Calculated properties

Within HSE06, TiPtSi (F-43m) (at 12 GPa) is found to have a calculated smallest valence-to-conduction band gap at the same k-point of 2.744 eV.
Within AK13, tetragonal InKSe₂ (I4̄m2, #119) (same cell size and shape as KInS₂) is found to have a calculated smallest valence-to-conduction band gap at the same k-point of 2.776 eV. Experimentally, InKSe2 (C2/c) has an optical gap of 2.71 eV (at an unstated temperature, from a Tauc plot of absorption, on a film).